compound, space group, case, theory, remark, result, observed
rhombohedral RhF3, "R-3c, rhombohedral", -, PBEsol, -, volume 12 Å³/atom, volume = 11.64 Å³/atom (diffraction)
orthorhombic Sc3ZrN4, "Cmmm, orthorhombic", -, r²SCAN, -, colour CIELAB (L*) 38; colour CIELAB (a*) -7; colour CIELAB (b*) -29; colour CIELAB (C*) 29, -
tetragonal AgCuAl4, "P4/mmm, tetragonal", -, HSE06, without LO-TO splitting, top optical phonon 303 cm-1, -
tetragonal Ti2V2N, "P4/mmm, tetragonal", -, PET-OMAD-S (machine-learned potential), -, shear modulus (Hill average) 76.21 GPa; Young's modulus (Hill average) 201.5 GPa; Poisson's ratio (Hill average) 0.322; longitudinal speed of sound in a polycrystal 7.292 km/s; transverse speed of sound in a polycrystal 3.734 km/s; elastic Debye temperature 531.5 K, -
cubic CdZn3Te4, "P-43m, cubic", -, r²SCAN, -, Frohlich coupling (hole) 0.58; Frohlich coupling (electron) 0.26, -
orthorhombic Y4O4Se3, "Amm2, orthorhombic", -, r²SCAN, -, distance to the next valence band 0.22 eV, -
tetragonal SrRh2GaSn, "P4/nmm, tetragonal", -, r²SCAN, -, states at Fermi level with spin-orbit coupling 0.46 per eV per atom, -
KCuO2, -, "(100) thin film, ca. 9 Å thick, outermost potassium exchanged for cesium", HISS, -, electron affinity 1.8 eV, -